{"compound": "C₁₂H₁₄N₄O₂", "space_group": "P2₁/c", "system": "at a pressure of 1.5 GPa", "method": "PET-OMat-S+D3(BJ) (machine-learned potential)", "atomic volume [Å^3/atom]": 8.2, "experiment": "C12H14N4O2 (P21/c) at ambient pressure: volume = 9.33 Å³/atom (288 K, diffraction)"}